Calculated properties

1. CsCl-type MgHg: PET-OMAD-S (machine-learned potential) (remark: without LO-TO splitting) highest optical phonon frequency at Γ 164 cm-1
2. WMoS4 in No. 12, two-dimensional (2D) nanosheet, number of layers: 4: MACE-MPA-0+D3(BJ) (machine-learned potential) cleaving energy 0.52 J/m²
3. forsterite (Mg2SiO4) in Pnma, at 6 GPa: DFT-PBEsol lowest optical phonon frequency at Γ (imaginary shown as negative) 106.7 cm-1, mean high-frequency relative permittivity 2.873, directionally averaged long-wavelength refractive index 1.695 [lab value: Mg2SiO4 (orthorhombic, Pnma) at ambient pressure: refractive index = 1.65 (at 589 nm)]
4. germanium (dopant: gallium, concentration: 10^20.7 atoms/cm³, growth temperature: 500 °C): VASP (PBEsol) (remark: in holes, at the solubility limit) log10 of the maximum achievable doping in cm⁻³ 20.68
5. Sr5Ca3Si4 in Pm: DFT-r2SCAN ΔEf -0.52 eV atom⁻¹
6. LiZn4AsSe3 in No. 186: the Wannier-Mott model (on r2SCAN's masses and permittivity) Wannier exciton Bohr radius aX 42.3 Å, exciton binding energy Eb (Wannier–Mott model) 0.023 eV
7. MgVMnH6 in No. 216: DFT-r2SCAN calculated density 3.67 g/cm^3, cohesive energy Ec 2.76 eV atom⁻¹
8. V3O5(OH) in No. 8: DFT-r2SCAN calculated density 4.63 g/cm^3, energy relative to the most stable decomposition products 25 meV atom⁻¹, cohesive energy Ec 5.75 eV atom⁻¹, total density of states (TDOS) at EF 0.27 per eV per atom
9. Rb2AgPdCl5 in No. 123: r2SCAN with spin-orbit coupling valence-band-edge spin splitting calculated with r²SCAN 0.000 meV, r2SCAN-calculated Rashba SOC parameter α of the VB edge 0.00 eV Å, r²SCAN spin-splitting energy ΔE at the CBM 0.000 meV, r²SCAN conduction-band-edge Rashba constant 0.00 eV Å, valence-band-edge valley splitting calculated with r²SCAN 0.000 meV
10. RbClO4 in No. 141: DFT-PBE ΔEf -0.63 eV atom⁻¹ [lab value: RbClO4 (II): formation enthalpy = -434.59 kJ/mol]
11. α-Ti, 5 GPa: MEAM (force field) atomic volume 16.9 A^3/atom [lab value: Ti (P63/mmc) at ambient pressure: volume = 17.66 Å³/atom (diffraction)]
12. CaScMoO4 in No. 74: r2SCAN+U max. atomic moment 1.77 Bohr magnetons, spontaneous magnetization 0.00 T, energy advantage of parallel spin alignment over the best alternative arrangement -43 meV per magnetic atom
13. ScNiP in No. 187: DFT-r2SCAN atomic volume 14.8 A^3/atom
14. Li3BN2 in No. 15: r2SCAN+rVV10 static εr 11.8
15. FeCoAs2(1 0 0) surface in No. 31, 10.2 Å thin film: DFT-PBE (remark: doubtful) E_vac − EF 4.49 eV
16. Cs4Tl3Fe2F11 in I4/mmm: r2SCAN+U calculated Eg^dir 2.30 eV
17. HfIr3 in No. 221: PET-MAD-S 1.6 (machine-learned potential) (remark: without LO-TO splitting) highest optical phonon frequency at Γ 177 cm-1
18. Na7Pd4As in P4/mmm: r2SCAN, from the optical spectrum conduction-electron plasma energy 4.34 eV
19. BeAl3SiN5 in P1: DFT-r2SCAN calculated density 3.26 g/cm^3, energy relative to the most stable decomposition products 26 meV atom⁻¹, cohesive energy Ec 5.83 eV atom⁻¹
20. MgCuBi in No. 216, lattice parameters set to MgCuSn values: PET-OMAD-S (machine-learned potential) (remark: without LO-TO splitting) highest optical phonon frequency at Γ 231 cm-1
21. LuAgSn in No. 189: DFT-PBE magnetic moment 0.00 μB/atom
22. Y5Rh3 in No. 193: DFT-PBE atomic volume 23.5 A^3/atom
23. Cd2SSe in P-4m2, -0.8% biaxial strain in the (001) plane: DFT-PBEsol c13 51.58 GPa, c33 72.56 GPa, c44 23.25 GPa, energy difference ΔE with respect to the unstrained lattice 0.523 meV atom⁻¹, half-trace of the in-plane stress tensor (compression negative) -0.412 GPa, Poisson's ratio (Hill) 0.373
24. hexagonal SrNiO3 in No. 194: r2SCAN+U+rVV10 calculated density 5.52 g/cm^3, energy relative to the most stable decomposition products 15 meV atom⁻¹